{"formula": "ScAu₂Zn₂", "sg": "I4/mmm", "xc": "r2SCAN", "N(E_F) [per eV per atom]": 0.37}
{"formula": "HfMnRu2", "sg": "P4/mmm", "xc": "r2SCAN", "small-sphere absorption in water over the 400–700 nm range [μm²/μm³]": 11, "small-sphere absorption in water over the 700–1350 nm range [μm²/μm³]": 5.4}
{"formula": "δ′-NbN", "xc": "r2SCAN", "N(E_F) [per eV per atom]": 0.17}
{"formula": "Na₃MnCl₅", "sg": "I4/mcm", "xc": "HSE06", "theoretical E_gap [eV]": 4.82}
{"formula": "LuCu₅", "sg": "P6/mmm", "xc": "r2SCAN", "near-Fermi-level density of states (DOS, window half-width ≈ 0.2 eV) [states/eV per atom]": 0.481}
{"formula": "heterosite FePO₄", "xc": "r2SCAN+U", "average volume per atom [Å^3/atom]": 11.5, "expt.": "volume = 11.32 Å³/atom (diffraction)"}
{"formula": "PbNiBiF", "sg": "P4/nmm", "case": "under uniaxial strain of +1.5% in the [001] direction", "xc": "r2SCAN", "reflectance (589 nm) [%]": 48.63, "real refractive index (589 nm)": 3.061, "extinction coefficient at 589 nm": 2.709, "real refractive index (193 nm)": 1.001, "extinction coefficient at 193 nm": 1.750}
{"formula": "Sr2GaGeP", "sg": "Cmc21", "xc": "HSE06", "theoretical E_gap [eV]": 0.00}
{"formula": "Sr₄Y₂(Se₂)(P₂Se₆)Se₄", "sg": "P-1", "xc": "r2SCAN", "total magnetic moment per atom [μ_B/atom]": 0.00}
{"formula": "TlHSe", "sg": "P-1", "xc": "r2SCAN+D3(BJ)", "density ρ [g/cm3]": 6.110, "average nearest-neighbour interatomic distance [Å]": 2.061, "cell parameter a [Å]": 4.143, "unit-cell edge length b [Å]": 4.144, "c-axis length [Å]": 10.39, "⟨d_NN⟩ (Tl site, 4-fold coordination) [Å]": 2.750}
{"formula": "NdMoO₄Br", "sg": "P-1", "case": "V_O defect, Wyckoff position 2i (0.18, 0.51, 0.46)", "xc": "r2SCAN with HSE06 band edges", "remark": "4f levels left out", "double donor level (2+/+) above E_v [eV]": 1.47, "donor level (+/0) above E_v [eV]": 2.46, "acceptor ionization energy (0/-) [eV]": 2.85, "acceptor level (0/-) below E_c [eV]": 0.22}
{"formula": "La₄SiSeS₂", "sg": "P2/m", "xc": "r2SCAN+rVV10", "mean imaginary part of the interband dielectric function from 800 to 2500 nm": 5.3}
{"formula": "D022 VAl₃", "sg": "I4/mmm", "xc": "r2SCAN", "interband ε_2 at 0.5 eV": 17, "interband ε_2 at 0.75 eV": 17, "interband ε_2 at 1 eV": 15, "interband ε_2 at 1.25 eV": 16, "interband ε_2 at 1.5 eV": 25, "interband ε_2 at 2 eV": 23}
{"formula": "CaZrO₃", "sg": "P4/mbm", "xc": "r2SCAN", "valence-band hole effective mass within the ab plane [m0]": 0.96, "hole effective mass along [001] [m0]": 5.6}
{"formula": "BaCa₂MgSi₂O₈", "sg": "P-3", "case": "hole transport", "xc": "r2SCAN + spin-orbit coupling", "remark": "The holes are so heavy that they may hop rather than move in bands, which the calculation assumes", "highest power factor normalised by the relaxation time at room temperature [×10¹⁰ W/(m K² s)]": 15, "highest power factor normalised by the relaxation time at 600 K [×10¹⁰ W/(m K² s)]": 19, "highest power factor normalised by the relaxation time at 900 K [×10¹⁰ W/(m K² s)]": 20}
{"formula": "MgHf₃Fe₈", "sg": "R3m", "xc": "r2SCAN", "N(E_F) [per eV per atom]": 0.60}
{"formula": "Ti₄SiN₃", "sg": "P6₃/mmc", "xc": "r2SCAN", "enthalpy of formation [eV per atom]": -1.62}
{"formula": "Tm₃Rh₃Ga₈", "sg": "Immm", "xc": "r2SCAN", "L* (CIELAB colour)": 77, "color coordinate a*": 2, "b*": 2, "C*": 2}
{"formula": "cuprite (Cu₂O)", "case": "Mg_Cu–Mg_Cu pair", "xc": "HSE06", "remark": "the host may rearrange around Mg_Cu–Mg_Cu(0)", "total magnetization for charge state q = 0 [Bohr magnetons]": 0}
{"formula": "C₄N₆", "sg": "Cmce", "xc": "a fit to the RPA's screening (on r2SCAN's bands)", "screening wave vector [Å⁻¹]": 1.32}
{"formula": "Cs₂SnAs₂O₆", "sg": "P-3m1", "xc": "r2SCAN", "nearest-neighbour bond length d(As–O) [Å]": 1.78, "nearest-neighbour bond length d(Sn–O) [Å]": 2.11, "nearest-neighbour bond length d(Cs–O) [Å]": 3.21}
{"formula": "Os₂OF₈", "sg": "C2/m", "xc": "r2SCAN+rVV10", "energy above the convex hull [meV/atom]": 49, "atomization energy per atom [eV per atom]": 4.28, "density ρ [g/cm3]": 5.70, "ΔE_f with SOC [eV per atom]": -1.822}
{"formula": "Cs₂AlF₆", "sg": "Fm-3m", "xc": "r2SCAN", "total magnetic moment per atom [μ_B/atom]": 0.11}
{"formula": "Ho₆ErS₈", "sg": "Fm-3m", "xc": "r2SCAN", "average volume per atom [Å^3/atom]": 21.7}
{"formula": "HfGeCl₆", "sg": "R3", "xc": "r2SCAN", "enthalpy of formation [eV per atom]": -1.66}
{"formula": "K₄NaPa₃S₈", "sg": "R-3m", "xc": "r2SCAN+rVV10", "bandgap calculated with spin–orbit coupling (SOC) [eV]": 0.00}
{"formula": "VCr₂", "sg": "Cmcm", "xc": "r2SCAN", "single-crystal elastic constant C44 [GPa]": 119, "single-crystal elastic constant C55 [GPa]": 59.6, "single-crystal elastic constant C66 [GPa]": 74.0}
{"formula": "LaPrH2Cl4", "sg": "P-6m2", "xc": "r2SCAN+rVV10 shifted to the HSE06 gap", "remark": "4f levels left out", "photon energy at which the direct absorption coefficient reaches 1 μm⁻¹ [eV]": 5.48, "theoretical onset–gap separation (E_onset − E_gap) [eV]": 0.06, "photon energy at which the direct absorption coefficient reaches 10 μm⁻¹ [eV]": 5.53, "direct-transition absorption coefficient α(589 nm) [per μm]": 0.00, "limiting efficiency of a 0.5-micrometre-thick solar cell based on the direct absorption spectrum [%]": 0.0}
{"formula": "SrPtSi", "sg": "P213", "xc": "r2SCAN", "nearest-neighbour bond length d(Pt–Si) [Å]": 2.35, "nearest-neighbour bond length d(Sr–Pt) [Å]": 3.16}
{"formula": "Mg2PtPd", "sg": "Cmmm", "xc": "HSE06", "average volume per atom [Å^3/atom]": 15.6}
{"formula": "CaNi₃(CO₃)₄", "sg": "R32", "case": "for T = 300 K", "xc": "r2SCAN+U", "lattice thermal conductivity (κ_l) along [100] [W/m-K]": 2.7, "κ_L along b [W/m-K]": 2.7}
{"formula": "C15H14FNO4", "sg": "Pc", "xc": "r2SCAN+rVV10", "principal EFG component V_zz at the N site [×10²¹ V/m²]": -5.73, "η of the EFG at N": 0.21, "absolute value of eQV_zz/h at the nitrogen nucleus [MHz]": 2.83, "highest zero-field quadrupole resonance frequency of the N nuclei [MHz]": 2.28, "principal EFG component V_zz at the F site [×10²¹ V/m²]": 28.0, "η of the EFG at F": 0.04}